tetragonal Hf3Ge2 (space group P4/mbm), element: Ge by PBEsol, harmonic, at constant volume => constant-volume heat capacity at 298 K (PBEsol, harmonic approximation) 118.5 J/(mol K)
Mg16ZrAl12 (space group I-43m) by PBEsol, harmonic, at constant volume => constant-volume heat capacity at 298 K (PBEsol, harmonic approximation) 667 J/(mol K)
cubic K2NaSb (space group F-43m), element: Na by PBEsol, harmonic, at constant volume => constant-volume heat capacity at 298 K (PBEsol, harmonic approximation) 97.6 J/(mol K)
RbSm2CuS4 (space group Cmcm) by PBEsol, harmonic, at constant volume => constant-volume heat capacity at 298 K (PBEsol, harmonic approximation) 186.4 J/(mol K)
tetragonal ErPO4 (space group I4_1/amd) by PBEsol, harmonic, at constant volume => constant-volume heat capacity at 298 K (PBEsol, harmonic approximation) 100.2 J/(mol K)
tetragonal Cs4UO5 (space group I4/m) by PBEsol, harmonic, at constant volume => constant-volume heat capacity at 298 K (PBEsol, harmonic approximation) 223 J/(mol K)
tetragonal BaBe2N2 (space group I4/mcm) by PBEsol, harmonic, at constant volume => constant-volume heat capacity at 298 K (PBEsol, harmonic approximation) 80.5 J/(mol K)
monoclinic CsAg2F7 (space group C2/c) by PBEsol, harmonic, at constant volume => constant-volume heat capacity at 298 K (PBEsol, harmonic approximation) 216 J/(mol K)
rhombohedral Cu3PoS3Cl (space group R3m), element: Cu by PBEsol, harmonic, at constant volume => constant-volume heat capacity at 298 K (PBEsol, harmonic approximation) 185.6 J/(mol K)
hexagonal DyAuIn (space group P-62m) by PBEsol, harmonic, at constant volume => constant-volume heat capacity at 298 K (PBEsol, harmonic approximation) 73.2 J/(mol K)
orthorhombic CaPtSn (space group Pnma), element: Sn by PBEsol, harmonic, at constant volume => constant-volume heat capacity at 298 K (PBEsol, harmonic approximation) 72.3 J/(mol K)
monoclinic HfAu4 (space group P2_1/m) by PBEsol, harmonic, at constant volume => constant-volume heat capacity at 298 K (PBEsol, harmonic approximation) 122.0 J/(mol K)
cubic Cs2TlIrBr6 (space group Fm-3m), element: Cs by PBEsol, harmonic, at constant volume => constant-volume heat capacity at 298 K (PBEsol, harmonic approximation) 244 J/(mol K)
rhombohedral Ca2TiGeO6 (space group R-3) by PBEsol, harmonic, at constant volume => constant-volume heat capacity at 298 K (PBEsol, harmonic approximation) 194 J/(mol K)
rhombohedral SmBN2 (space group R-3m) by PBEsol, harmonic, at constant volume => constant-volume heat capacity at 298 K (PBEsol, harmonic approximation) 69.6 J/(mol K)
antifluorite Mg2Si by PBEsol, harmonic, at constant volume => constant-volume heat capacity at 298 K (PBEsol, harmonic approximation) 67.5 J/(mol K) [lab value: heat capacity 68.01 J/(mol K) (300 K)]
hexagonal HfTe (space group P-6m2), element: Te by PBEsol, harmonic, at constant volume => constant-volume heat capacity at 298 K (PBEsol, harmonic approximation) 48.0 J/(mol K)
hexagonal TiTe (space group P-6m2), element: Te by PBEsol, harmonic, at constant volume => constant-volume heat capacity at 298 K (PBEsol, harmonic approximation) 46.4 J/(mol K)
rhombohedral PtGeS (space group R3) by PBEsol, harmonic, at constant volume => constant-volume heat capacity at 298 K (PBEsol, harmonic approximation) 67.2 J/(mol K)
rock-salt ScSe (space group Fm-3m), at: L by PBEsol, harmonic, at constant volume => constant-volume heat capacity at 298 K (PBEsol, harmonic approximation) 47.2 J/(mol K)
orthorhombic NiSiS (space group Pca2_1) by PBEsol, harmonic, at constant volume => constant-volume heat capacity at 298 K (PBEsol, harmonic approximation) 63.0 J/(mol K)
tetragonal SrPt3P (space group P4mm) by PBEsol, harmonic, at constant volume => constant-volume heat capacity at 298 K (PBEsol, harmonic approximation) 117.5 J/(mol K)
NaN3 (space group I4/mcm), element: Na by PBEsol, harmonic, at constant volume => constant-volume heat capacity at 298 K (PBEsol, harmonic approximation) 71.6 J/(mol K) [lab value: NaN3 (R-3m): heat capacity 76.6 J/(mol K) (298 K)]
orthorhombic AlVO4 (space group Cmcm) by PBEsol, harmonic, at constant volume => constant-volume heat capacity at 298 K (PBEsol, harmonic approximation) 102.6 J/(mol K)
tetragonal Nb5B2P (space group I4/mcm) by PBEsol, harmonic, at constant volume => constant-volume heat capacity at 298 K (PBEsol, harmonic approximation) 163.2 J/(mol K)
cubic Lu2GeTe4 (space group Fd-3m) by PBEsol, harmonic, at constant volume => constant-volume heat capacity at 298 K (PBEsol, harmonic approximation) 170.8 J/(mol K)
CaPtGe (space group I41md) by PBEsol, harmonic, at constant volume => constant-volume heat capacity at 298 K (PBEsol, harmonic approximation) 71.4 J/(mol K)
TmCuNiMnO6 (space group R3) by PBEsol, harmonic, at constant volume (remark: relaxed again to a c axis 9% longer than its try's) => constant-volume heat capacity at 298 K (PBEsol, harmonic approximation) 190 J/(mol K)
trigonal SrMgBiH (space group P-3m1), element: Sr by PBEsol, harmonic, at constant volume => constant-volume heat capacity at 298 K (PBEsol, harmonic approximation) 82.4 J/(mol K)
cubic NbRuSb (space group F-43m), element: Sb by PBEsol, harmonic, at constant volume => constant-volume heat capacity at 298 K (PBEsol, harmonic approximation) 69.9 J/(mol K)
orthorhombic BaNbO3F (space group Cmc2_1) by PBEsol, harmonic, at constant volume => constant-volume heat capacity at 298 K (PBEsol, harmonic approximation) 121.8 J/(mol K)
hexagonal PrPd2H2 (space group P6/mmm) by PBEsol, harmonic, at constant volume => constant-volume heat capacity at 298 K (PBEsol, harmonic approximation) 90.5 J/(mol K)